{"formula": "NiAs-type PdTe", "case": "at 2 GPa", "xc": "rev-vdW-DF2", "lowest ω_opt(Γ) (< 0 if imaginary) [cm-1]": 83.65}
{"formula": "RuWSi", "sg": "F-43m", "xc": "DFT (r2SCAN)", "lowest ω_opt(Γ) (< 0 if imaginary) [cm-1]": 209.3}
{"formula": "SnRbAs", "sg": "P63mc", "xc": "DFT (PBEsol)", "lowest ω_opt(Γ) (< 0 if imaginary) [cm-1]": 35.46, "lattice thermal conductivity (κxx + κyy + κzz)/3 at 300 K [W m⁻¹ K⁻¹]": 1.974, "lattice contribution to the thermal conductivity normal to the c axis at 300 K [W m⁻¹ K⁻¹]": 2.184, "κL along the c axis at 300 K [W m⁻¹ K⁻¹]": 1.555, "mean κ_lat of the monoisotopic crystal at T = 300 K [W m⁻¹ K⁻¹]": 1.992}
{"formula": "FeCdBaH6", "sg": "F-43m", "xc": "DFT (PBEsol)", "lowest ω_opt(Γ) (< 0 if imaginary) [cm-1]": 32.61, "⟨ε∞⟩": 7.486}
{"formula": "BaCa2PbO", "sg": "P4/mmm", "case": "+0.5% biaxial strain in the (100) plane", "xc": "DFT (PBE)", "lowest ω_opt(Γ) (< 0 if imaginary) [cm-1]": 40.42}
{"formula": "NiRuSi4", "sg": "P4/mmm", "xc": "DFT (PBEsol)", "lowest ω_opt(Γ) (< 0 if imaginary) [cm-1]": 132.3}
{"formula": "D022 Al3Nb", "case": "ε_[110] = +1%, uniaxial", "xc": "DFT (PBEsol)", "lowest ω_opt(Γ) (< 0 if imaginary) [cm-1]": 172.8}
{"formula": "antifluorite Na2Te", "xc": "DFT (PBEsol)", "lowest ω_opt(Γ) (< 0 if imaginary) [cm-1]": 136.7}
{"formula": "ordered NiGe0.25Si0.75", "sg": "Pm", "xc": "GFN1-xTB (tight binding)", "remark": "doubtful: it relaxed to a cell whose proportions differ from the given one's by over 8%", "lowest ω_opt(Γ) (< 0 if imaginary) [cm-1]": 77.24}
{"formula": "IrCu", "sg": "P4/mmm", "xc": "DFT (PBE)", "lowest ω_opt(Γ) (< 0 if imaginary) [cm-1]": 157.6}
{"formula": "CuWTa2", "sg": "P4/mmm", "xc": "DFT (PBEsol)", "lowest ω_opt(Γ) (< 0 if imaginary) [cm-1]": 101.8, "phonon-limited basal-plane resistivity at 300 K [uOhm cm]": 29.81, "phonon-limited resistivity along the c axis at 300 K [uOhm cm]": 24.82, "total EPC strength λ": 0.638, "electronic mean free path ℓ at 300 K [nm]": 4.059}
{"formula": "α-NiS", "sg": "P63/mmc", "xc": "PET-OMat-S (machine-learned potential)", "lowest ω_opt(Γ) (< 0 if imaginary) [cm-1]": 99.97}
{"formula": "rock-salt NaBr", "case": "ε_[001] = -1%, uniaxial", "xc": "DFT (PBEsol)", "lowest ω_opt(Γ) (< 0 if imaginary) [cm-1]": 135.4}
{"formula": "CdI2-type HfS2", "case": "-2.4% isotropic strain within the (0001) plane", "observed": "unstrained HfS2 (P-3m1): electronic permittivity = 6.2 (in the basal plane, infrared reflectivity), refractive index = 2.49", "xc": "PBE+D3(BJ)", "lowest ω_opt(Γ) (< 0 if imaginary) [cm-1]": 154.4, "⟨ε∞⟩": 10.00, "n∞ (orientational average)": 3.163}
{"formula": "ordered Sc0.5Al0.5N", "sg": "P-4m2", "xc": "PET-MAD-S 1.6+D3(BJ) (machine-learned potential)", "lowest ω_opt(Γ) (< 0 if imaginary) [cm-1]": 285.2}
{"formula": "calcite CaCO3", "observed": "thermal conductivity = 3.6 W/(m K) (calcite, 298 K, average of literature measurements, mostly 20-35 C), thermal conductivity = 4.64 W/(m K) (in the basal plane, 273 K), thermal conductivity = 0.055 W/(cm K) (single crystal, along c, at 273 or 293 K)", "xc": "DFT (PBEsol)", "lowest ω_opt(Γ) (< 0 if imaginary) [cm-1]": 98.33, "lattice thermal conductivity (κxx + κyy + κzz)/3 at 300 K [W m⁻¹ K⁻¹]": 3.046, "lattice contribution to the thermal conductivity normal to the c axis at 300 K [W m⁻¹ K⁻¹]": 3.042, "κL along the c axis at 300 K [W m⁻¹ K⁻¹]": 3.056, "mean κ_lat of the monoisotopic crystal at T = 300 K [W m⁻¹ K⁻¹]": 3.054}
{"formula": "GaInCu2O4", "sg": "R-3m", "xc": "PET-OMat-S+D3(BJ) (machine-learned potential)", "lowest ω_opt(Γ) (< 0 if imaginary) [cm-1]": 37.31}
{"formula": "MgCaSi2O6", "sg": "R-3", "observed": "MgCaSi2O6 (C2/c): linear thermal expansion coefficient = 11.1 10⁻⁶/K (single crystal, 297 to 1273 K, high-temperature single-crystal X-ray diffraction), linear thermal expansion coefficient = 6.46 10⁻⁶/K (single crystal, along c, 297 to 1273 K, high-temperature single-crystal X-ray diffraction); MgCaSi2O6 (diopside, C2/c): Grüneisen parameter = 0.9 (at normal volume (V/V0 = 1))", "xc": "DFT (PBEsol)", "lowest ω_opt(Γ) (< 0 if imaginary) [cm-1]": 157.4, "⟨ε∞⟩": 2.928, "average linear CTE at 300 K [×10⁻⁶ K⁻¹]": 6.658, "in-plane (⊥ c) coefficient of linear thermal expansion at 300 K [×10⁻⁶ K⁻¹]": 6.104, "linear thermal expansivity along c at 300 K [×10⁻⁶ K⁻¹]": 7.764, "Gruneisen gamma at 300 K": 1.042}
{"formula": "ScAlO3", "sg": "R3c", "xc": "SevenNet-0 (machine-learned potential)", "lowest ω_opt(Γ) (< 0 if imaginary) [cm-1]": 227.3}
{"formula": "NiSi3P4", "sg": "I-42m", "case": "+2% isotropic strain within the (001) plane", "observed": "unstrained NiSi3P4 (I-42m): thermal conductivity = 10 W/(m K) (polycrystal, 300 K, PPMS thermal transport option)", "xc": "DFT (PBEsol)", "lowest ω_opt(Γ) (< 0 if imaginary) [cm-1]": 129.7, "lattice thermal conductivity (κxx + κyy + κzz)/3 at 300 K [W m⁻¹ K⁻¹]": 34.02, "lattice contribution to the thermal conductivity normal to the c axis at 300 K [W m⁻¹ K⁻¹]": 35.79, "κL along the c axis at 300 K [W m⁻¹ K⁻¹]": 30.49, "mean κ_lat of the monoisotopic crystal at T = 300 K [W m⁻¹ K⁻¹]": 35.19}
{"formula": "ordered CdS0.5Se0.5", "sg": "P-4m2", "case": "ε_[001] = -1%, uniaxial", "xc": "DFT (PBEsol)", "lowest ω_opt(Γ) (< 0 if imaginary) [cm-1]": 47.49, "lattice thermal conductivity (κxx + κyy + κzz)/3 at 300 K [W m⁻¹ K⁻¹]": 9.247, "lattice contribution to the thermal conductivity normal to the c axis at 300 K [W m⁻¹ K⁻¹]": 9.462, "κL along the c axis at 300 K [W m⁻¹ K⁻¹]": 8.816, "mean κ_lat of the monoisotopic crystal at T = 300 K [W m⁻¹ K⁻¹]": 9.537}
{"formula": "Zn2HgSeTe2", "sg": "I-4m2", "xc": "PET-OMat-S+D3(BJ) (machine-learned potential)", "lowest ω_opt(Γ) (< 0 if imaginary) [cm-1]": 24.27, "lattice thermal conductivity (κxx + κyy + κzz)/3 at 300 K [W m⁻¹ K⁻¹]": 1.347, "lattice contribution to the thermal conductivity normal to the c axis at 300 K [W m⁻¹ K⁻¹]": 1.622, "mean κ_lat of the monoisotopic crystal at T = 300 K [W m⁻¹ K⁻¹]": 1.361}
{"formula": "AgCuAl2", "sg": "R3m", "xc": "EAM (force field)", "remark": "doubtful: it relaxed to a cell whose proportions differ from the given one's by over 8%", "lowest ω_opt(Γ) (< 0 if imaginary) [cm-1]": 71.28}
{"formula": "ordered Ga0.5Al0.5Sb", "sg": "P-4m2", "case": "+1.5% isotropic strain within the (001) plane", "xc": "DFT (PBEsol)", "lowest ω_opt(Γ) (< 0 if imaginary) [cm-1]": 57.94, "lattice thermal conductivity (κxx + κyy + κzz)/3 at 300 K [W m⁻¹ K⁻¹]": 32.31, "lattice contribution to the thermal conductivity normal to the c axis at 300 K [W m⁻¹ K⁻¹]": 33.93, "κL along the c axis at 300 K [W m⁻¹ K⁻¹]": 29.09, "mean κ_lat of the monoisotopic crystal at T = 300 K [W m⁻¹ K⁻¹]": 32.98}